Task: estimate the PW91 result for the (100) face of Al1 Br4 Li1 (Cmmm, #65) (8.4 Å thick film) (remark: doubtful: it includes the strain energy of another functional's geometry).
Answer: surface energy per unit area 0.26 J m-2

Q: What does r2SCAN meta-GGA give for C1 Hf2 P1 (P6₃/mmc, #194)?
A: The formation energy from the elements is -1.24 eV/atom.

Q: What does DFT (PBE) give for HCdOCl (P63mc)?
A: The static k value is 8.3.

Task: estimate the r2SCAN meta-GGA result for Ge2 Nb1 Sb2 Zr1 (P4mm, #99).
Answer: ρ 7.87 g/cc, ΔE vs. competing phases 1 meV per atom, cohesive energy (E_coh) 4.67 eV/atom and density of states at the Fermi level 0.28 per eV per atom

Task: estimate the DFT-LDA result for Nb1 O1 (Pm3̄m, #221) (3 GPa).
Answer: mean atomic volume 11.8 Å3/atom
When Nb1 O1 (Pm-3m) at ambient pressure is measured, the volume is 12.44 Å³/atom (diffraction).

Q: What does r2SCAN meta-GGA give for O9 Rb2 V4 (C2, #5)?
A: The ρ is 3.62 g/cc, the ΔE vs. competing phases is 0 meV per atom and the cohesive energy (E_coh) is 5.64 eV/atom.

Task: estimate the rev-vdW-DF2 result for O2 Ti1 (Pmmn, #59).
Answer: sliding barrier ΔE_slide 10.01 meV/Å^2 and barrier height for layer gliding (at the higher-barrier gap where there are two) 10.01 meV/Å^2

Task: estimate the DFT (PBE) result for AlB2-type MgB₂ (P6/mmm, #191) (under uniaxial strain of -1.5% in the [112̄0] direction).
Answer: DOS near EF (about ±0.2 eV) 0.230 states/eV per atom, average band velocity magnitude at EF 8.476 10⁵ m/s, polarization-averaged intraband plasma energy 7.056 eV, direction-averaged resistivity scaling figure of merit (ρ0λ) 9.026 10⁻¹⁶ Ω m², ΔE vs. the undeformed cell 2.791 meV per atom and axial stress under uniaxial loading (tensile positive) -6.229 GPa
As measured, MgB2 (P6/mmm) has a plasma energy of 6.3 eV (roughly, along c, from the spectral weight below 1.7 eV, at room temperature, by ellipsometry and reflectivity, on a single crystal).